First-principles data

orthorhombic LaAuSn (Pnma); r2SCAN; theoretical band gap: 0.00 eV
monoclinic Al₄(PO₄)₃(OH)₃ (C2/c); DD-r²SCANH; theoretical band gap: 10.21 eV
RaNH (I4mm); r2SCAN; theoretical band gap: 1.24 eV
monoclinic Tl₂HgTe₂ (P2₁/c); r²SCAN+rVV10; theoretical band gap: 0.63 eV
orthorhombic V₂O₃F (Imma); HSE06+D3; theoretical band gap: 2.17 eV
Ba2Ce2U3O11 (R-3m); r²SCAN+U; theoretical band gap: 0.34 eV
tetragonal AuTa (P4/mmm), in the unit cell of AuCu; PBE+SOC; theoretical band gap: 0.00 eV
orthorhombic CsNaSnSeS (Pnma); r²SCAN+rVV10; theoretical band gap: 0.44 eV
NaCl-type lithium iodide, -1.5% (001) biaxial strain; PBE; theoretical band gap: 4.31 eV [observed: unstrained LiI (NaCl structure, Fm-3m): band gap 6.1 eV]
NaSi2N3 (Cmc21); r2SCAN; theoretical band gap: 4.94 eV
HgCdP4 (Pc); r²SCAN+rVV10; theoretical band gap: 1.55 eV
anatase TiO2 (I41/amd), -2% biaxial strain in the (001) plane; PBEsol+D3(BJ); theoretical band gap: 2.32 eV [observed: unstrained TiO2 (I41/amd): band gap 3.4 eV]
monoclinic Hg₂WO₂(TeO₃)₂ (C2/c); HSE06; theoretical band gap: 4.22 eV
orthorhombic LiMgVO₄ (Cmcm), start: r²SCAN; GW (G0W0@r²SCAN); theoretical band gap: 5.96 eV [observed: band gap 3.43 eV (powder, UV-Vis diffuse reflectance)]
Bi₂SeTe₂, 2D sheet, bilayer, one layer rotated by 180°, Te directly above Te; PBE+D3(BJ); theoretical band gap: 0.60 eV
rhombohedral RbHfSe₂ (R3̄m); r²SCAN+rVV10; theoretical band gap: 0.00 eV